[r²SCAN] intermetallic Rh₄PdAl₅ in P4/mmm, No. 123: shear modulus = 99.7 GPa, Young's modulus = 257 GPa, Poisson ratio = 0.29, density = 8.07 g/cc, hydrostatic bulk modulus = 203 GPa, universal anisotropy factor AU = 0.30
[r2SCAN+rVV10] Y₆Sb₂AsSe₃ in C2/m, No. 12: interband part of Im ε(ω) at a photon energy of 0.5 eV = 30, interband part of Im ε(ω) at a photon energy of 0.75 eV = 8.1, interband part of Im ε(ω) at a photon energy of 1 eV = 3.4, interband part of Im ε(ω) at a photon energy of 1.25 eV = 2.0, interband part of Im ε(ω) at a photon energy of 1.5 eV = 1.9, interband part of Im ε(ω) at a photon energy of 2 eV = 3.6
[r²SCAN] intermetallic MgZr₂ in C2/m, No. 12: single-crystal elastic constant C44 = 35.7 GPa, single-crystal elastic constant C55 = 40.8 GPa, single-crystal elastic constant C66 = 39.8 GPa, single-crystal elastic constant C15 = -8.4 GPa, single-crystal elastic constant C25 = 9.0 GPa, single-crystal elastic constant C35 = 4.1 GPa
[r²SCAN] La₆ZnGe₂S₁₄ in P3, No. 143: highest linear electro-optical (Pockels) coefficient = 1.01 pm/V, largest EO figure of merit n³r = 16.8 pm/V, highest n³r normalized by the relative permittivity in the field direction = 0.67 pm/V
[r²SCAN] calcium magnesium nickel germanide Ca₂MgNi₃Ge₄ in P4̄m2, No. 115: real part of the dielectric function at 633 nm = -6.4, imaginary part of the dielectric function at 633 nm = 12
[GGA-PBEsol] Li₇Sc₈Cu₈BeGa₆Al in R3m, No. 160: cell volume per atom = 14.6 Å^3/atom
[r2SCAN+U+rVV10] K2AgCuCl5 in Cmc21: E_f = -1.35 eV per atom
[r²SCAN] Zn₄B₆O₁₂Se in I4̄3m, No. 217 (remark: signs depend on the cell's orientation): bare electronic contribution to r41 = -0.29 pm/V
[r²SCAN] ruthenium palladium phosphide Ru₆PdP₄ in P6̄m2, No. 187: cell volume per atom = 13.4 Å^3/atom
[r²SCAN] Sc₆TeSe₃S₂ in C2/m, No. 12: real part of the dielectric function at 633 nm = -4.7, imaginary part of the dielectric function at 633 nm = 5.8
[SevenNet-0 (machine-learned potential)] molybdenum palladium telluride MoPdTe₄ in P2₁/c, No. 14: cell volume per atom = 24.9 Å^3/atom
[HSE] cotunnite-type CaH2 in Pnma, Fe on Ca's site (remark: further charges may be stable): trap level Et − Ev (-/0) = 2.41 eV, trap depth Ec − Et (-/0) = 1.65 eV
[r²SCAN] magnesium aluminum tin nitride MgAl₃SnN₅ in I4̄, No. 82: calculated VBM–CBM gap = 2.61 eV
[r²SCAN] intermetallic Mn₅Sn in Cmmm, No. 65 (remark: metallic, and in good metals electrons carry most of the heat): Pugh's ratio B/G = 1.65, longitudinal sound velocity = 4.54 km/s, S-wave velocity VS = 2.63 km/s, average acoustic velocity = 2.92 km/s, Debye temperature TD = 344 K, κ_min = 0.85 W/m·K
[HSE] rhombohedral LAO in R3̄c, No. 167, fluorine–nitrogen defect pair (F_{O}–N_{O}) (remark: the host may rearrange around F_O–N_O(+3)): total magnetic moment in charge state +3 = 1 μ_B
[r²SCAN] Rb2Ir2PtGe3 in P-42m: density = 7.39 g/cc, E_hull (compound itself excluded from the hull) = -1 meV/atom, cohesive energy Ec = 4.55 eV per atom, D(EF) = 0.27 per eV per atom
[r2SCAN+rVV10] C2H5IN6PbS in P21/c: nearest-neighbour bond length d(N–H) = 1.02 angstrom, nearest-neighbour bond length d(C–N) = 1.32 angstrom, nearest-neighbour bond length d(C–S) = 1.71 angstrom, nearest-neighbour bond length d(Pb–N) = 2.45 angstrom, nearest-neighbour bond length d(H–I) = 2.68 angstrom
[r²SCAN] calcium molybdenum nitride Ca₃MoN₄ in Pmn2₁, No. 31, 600 K: lattice thermal conductivity κL = 5.0 W/m·K, isotopically pure lattice thermal conductivity = 5.0 W/m·K, polycrystalline lattice thermal conductivity (100 nm grain size) = 3.8 W/m·K, thermal diffusivity due to phonons = 2.1 mm²/s, volumetric specific heat at constant volume = 2.34 MJ/(m³ K), mode-heat-capacity-weighted average anharmonic linewidth as a percentage of frequency = 3.5
[r²SCAN] Cr2Te3 in P-31c: net spin moment = 1.21 μB per atom; vs measured: net moment 0.8 μB/atom (from magnetisation measurements)
[GGA-PBEsol] PbZrO₃ (PZO) in Imma, No. 74: isotropic shear modulus μ (Hill approximation) = 71.84 GPa, Young's modulus E in the Hill approximation = 188.0 GPa, Poisson's ratio νH in the Hill approximation = 0.308, longitudinal sound velocity vl (polycrystalline) = 5.609 km/s, transverse sound velocity vt of the polycrystalline aggregate = 2.953 km/s
[r²SCAN] barium gallium nitride Ba₃Ga₂N₄ in Pnna, No. 52 (remark: without LO-TO splitting): highest Γ-point phonon frequency = 611 cm^-1
[HSE06 with spin–orbit coupling] Cu₂CdSnTe₃S in Cm, No. 8, hole-type charge carriers: S (300 K, doping 1e+18 cm⁻³) = 410 μV K⁻¹, S (300 K, doping 1e+19 cm⁻³) = 228 μV K⁻¹, S (300 K, doping 1e+20 cm⁻³) = 104 μV K⁻¹, S (300 K, doping 1e+21 cm⁻³) = 39 μV K⁻¹
[r²SCAN] Ba3CaOs2O9 in P-3m1: average electron effective mass = 1.80 m₀
[r²SCAN] zirconium tantalum zinc carbide Zr₂Ta₄Zn₃C₃ in C2/c, No. 15: mean Bader atomic volume of zirconium = 14.7 Å^3, mean Bader atomic volume of tantalum = 14.4 Å^3, mean Bader atomic volume of zinc = 18.6 Å^3, mean Bader atomic volume of carbon = 11.8 Å^3